Computed values

PtAl with Ni on 1 of 12 Pt sites by r2SCAN -> volume change vs. the unreacted elements -6.94 %, formation energy -1.07 eV/atom, ΔE vs. competing phases 0.0044 eV/atom
Sr₂AuSn₃ (No. 69) by r2SCAN -> formation energy relative to the convex hull 31 meV per atom, E_coh per atom 3.48 eV per atom, electronic density of states at the Fermi level N(E_F) 0.24 per eV per atom, γ_band 3.30 mJ/(mol K²), D_calc 6.56 g/cc, formation energy per atom including spin-orbit coupling -0.686 eV per atom
Ti₂W (No. 11) by r2SCAN -> formation energy relative to the convex hull 77 meV per atom, E_coh per atom 5.74 eV per atom, electronic density of states at the Fermi level N(E_F) 1.19 per eV per atom, γ_band 8.43 mJ/(mol K²), D_calc 9.38 g/cc, formation energy per atom including spin-orbit coupling 0.050 eV per atom
CeSmN₂ (No. 166) by r2SCAN -> formation energy relative to the convex hull 0.0 meV per atom, electronic density of states at the Fermi level N(E_F) 0.52 per eV per atom, γ_band 4.88 mJ/(mol K²), D_calc 8.17 g/cc, net moment μ_net not counting the samarium 4f electrons 0.00 μB per formula unit
AgMnCrS₄ (No. 74) by r2SCAN -> isochoric heat capacity C_V at T = 50 K 32.2 J/(mol K), isochoric heat capacity C_V at T = 100 K 82.6 J/(mol K), isochoric heat capacity C_V at T = 200 K 137.9 J/(mol K), isochoric heat capacity C_V at T = 298 K 156.1 J/(mol K), isochoric heat capacity C_V at T = 600 K 169.4 J/(mol K), isochoric heat capacity C_V at T = 1000 K 172.9 J/(mol K)
Pd₃PtAu₆ (No. 11) by r2SCAN -> formation energy relative to the convex hull 29 meV per atom, E_coh per atom 3.92 eV per atom, electronic density of states at the Fermi level N(E_F) 0.40 per eV per atom, γ_band 9.4 mJ/(mol K²), D_calc 17.13 g/cc, formation energy per atom including spin-orbit coupling -0.073 eV per atom
Al2Se3 (Cc) by r²SCAN+rVV10 -> vibrational entropy S_vib at T = 50 K 19.0 J/(mol K), vibrational entropy S_vib at T = 100 K 54.5 J/(mol K), vibrational entropy S_vib at T = 200 K 112.5 J/(mol K), vibrational entropy S_vib at T = 298 K 155.0 J/(mol K), vibrational entropy S_vib at T = 600 K 237.0 J/(mol K), vibrational entropy S_vib at T = 1000 K 299.5 J/(mol K); vs observed: standard entropy 154.8 J/(mol K) (monoclinic, 298.15 K)
ZrSiTe (P4/nmm) by r²SCAN+rVV10 -> mean atomic volume V_at (T = 300 K) 22.62 Å3/atom, density at 300 K 6.04 g/cc, static bulk modulus 37 GPa, bulk modulus at 0 K 35 GPa, bulk modulus at 300 K 33 GPa, heat capacity at constant pressure (T = 300 K) 70.2 J/(mol K); vs observed: volume 21.66 Å³/atom (295 K, diffraction), density 6.309 g/cm³ (tetragonal, X-ray density from lattice parameters), bulk modulus 40.9 GPa (single crystal, high-pressure single-crystal X-ray diffraction)
ordered CdSnSb₁.₅As₀.₅ (No. 5) by r²SCAN+rVV10 -> isochoric heat capacity C_V at T = 50 K 45.6 J/(mol K), isochoric heat capacity C_V at T = 100 K 75.6 J/(mol K), isochoric heat capacity C_V at T = 200 K 92.4 J/(mol K), isochoric heat capacity C_V at T = 298 K 96.4 J/(mol K), isochoric heat capacity C_V at T = 600 K 98.8 J/(mol K), isochoric heat capacity C_V at T = 1000 K 99.6 J/(mol K)
Ni2Co3Pd (P-6m2), -1% biaxial strain in the (11-20) plane by PBEsol+DMFT -> electronic specific heat coefficient 153.90 mJ/(mol K²)
V3Co (Pm-3n) by r²SCAN, quasi-harmonic to first order, at constant pressure, with the electrons' part, if any -> r2SCAN isobaric heat capacity at 300 K 92.4 J/(mol K)
(101)-oriented Co₂ZnAl₃ surface (No. 123), d_slab = 8.2 Å by PBEsol+DMFT -> electronic specific heat coefficient 18.228 mJ/(mol K²)